{"formula": "Li2CdO2", "sg": "P-3m1", "xc": "HSE06 hybrid DFT", "theoretical least direct gap [eV]": 3.91, "theoretical band gap with spin-orbit coupling [eV]": 3.61}
{"formula": "RuUS3", "sg": "Pnma, orthorhombic", "xc": "HSE06 hybrid DFT", "theoretical least direct gap [eV]": 1.61}
{"formula": "SiAs4Te7", "sg": "P-3m1, trigonal", "xc": "HSE06 hybrid DFT", "theoretical least direct gap [eV]": 0.37, "theoretical band gap with spin-orbit coupling [eV]": 0.16, "theoretical least direct gap with spin-orbit coupling [eV]": 0.32}
{"formula": "BiSrSbO6", "sg": "P-31c, trigonal", "xc": "r2SCAN meta-GGA", "theoretical least direct gap [eV]": 2.43, "theoretical band gap with spin-orbit coupling [eV]": 2.33}
{"formula": "Fe2SmBaO5", "sg": "P4/mmm, tetragonal", "xc": "HSE06 hybrid DFT", "remark": "4f levels left out", "theoretical least direct gap [eV]": 1.65}
{"formula": "Pt2PdNiO6", "sg": "Cmmm, orthorhombic", "xc": "GW (G0W0 from r2SCAN)", "theoretical least direct gap [eV]": 1.71, "theoretical band gap with spin-orbit coupling [eV]": 1.60, "quasiparticle weight at valence top": 0.72, "quasiparticle weight at conduction bottom": 0.68}
{"formula": "ReLi5N4", "sg": "Pmmn, orthorhombic", "xc": "HSE06 hybrid DFT", "theoretical least direct gap [eV]": 4.08, "theoretical band gap with spin-orbit coupling [eV]": 4.08, "theoretical least direct gap with spin-orbit coupling [eV]": 4.08}
{"formula": "LiInC2N4", "sg": "Pbcn, orthorhombic", "xc": "r2SCAN meta-GGA", "theoretical least direct gap [eV]": 3.46}
{"formula": "bowieite (rhodium(III) sulfide)", "xc": "r2SCAN+rVV10", "theoretical least direct gap [eV]": 0.47, "experiment": "band gap 0.8 eV (orthorhombic, thermal gap)"}
{"formula": "Ag16Cd8RhSi7O32", "sg": "P1", "xc": "HSE06 hybrid DFT", "theoretical least direct gap [eV]": 1.36}
{"formula": "NaLiS", "sg": "P4/nmm", "xc": "HSE06+D3", "theoretical least direct gap [eV]": 4.71, "density [g/cm³]": 2.15, "energy above competing phases [meV/atom]": -39}
{"formula": "PdHgBr4", "sg": "P2_1/c, monoclinic", "xc": "r2SCAN+rVV10", "theoretical least direct gap [eV]": 1.16, "theoretical band gap with spin-orbit coupling [eV]": 0.93}
{"formula": "C14H12BrNO2", "sg": "Pc, monoclinic", "xc": "HSE06 hybrid DFT", "theoretical least direct gap [eV]": 2.89, "theoretical band gap with spin-orbit coupling [eV]": 2.89}
{"formula": "SrTmSi4N7", "sg": "P63mc", "xc": "HSE06 hybrid DFT", "remark": "4f levels left out", "theoretical least direct gap [eV]": 4.45}
{"formula": "suredaite (SnPbS3)", "xc": "HSE06 hybrid DFT", "theoretical least direct gap [eV]": 1.65, "theoretical band gap with spin-orbit coupling [eV]": 1.56, "theoretical least direct gap with spin-orbit coupling [eV]": 1.61, "experiment": "band gap 1.05 eV (orthorhombic)"}
{"formula": "Rb2GeB4O9", "sg": "P21", "xc": "r2SCAN meta-GGA", "theoretical least direct gap [eV]": 4.89}
{"formula": "UY2Cs2Te6", "sg": "C2/m, monoclinic", "xc": "HSE06 hybrid DFT", "theoretical least direct gap [eV]": 1.81}
{"formula": "AgCmSe2", "sg": "P-42_1m, tetragonal", "xc": "HSE06 hybrid DFT", "theoretical least direct gap [eV]": 1.85, "theoretical band gap with spin-orbit coupling [eV]": 1.85}
{"formula": "V2P4S13", "sg": "P-1, triclinic", "xc": "HSE06 hybrid DFT", "theoretical least direct gap [eV]": 2.38}
{"formula": "CdEuGeSe4", "sg": "Ama2, orthorhombic", "xc": "BEEF-vdW", "theoretical least direct gap [eV]": 0.22, "experiment": "band gap 2.25 eV"}
{"formula": "Cs4Th2P6S18", "sg": "P-1, triclinic", "xc": "HSE06 hybrid DFT", "theoretical least direct gap [eV]": 3.55, "theoretical band gap with spin-orbit coupling [eV]": 3.52, "theoretical least direct gap with spin-orbit coupling [eV]": 3.56}
{"formula": "TiPoO4", "sg": "I4_1/a, tetragonal", "xc": "r2SCANh", "theoretical least direct gap [eV]": 3.89, "density [g/cm³]": 7.40}
{"formula": "ReNa4N3", "sg": "Cc, monoclinic", "xc": "HSE06 hybrid DFT", "theoretical least direct gap [eV]": 3.79}
{"formula": "platinum tetrafluoride", "sg": "P2/c, monoclinic", "xc": "r2SCAN+rVV10", "theoretical least direct gap [eV]": 2.04, "theoretical band gap with spin-orbit coupling [eV]": 1.92}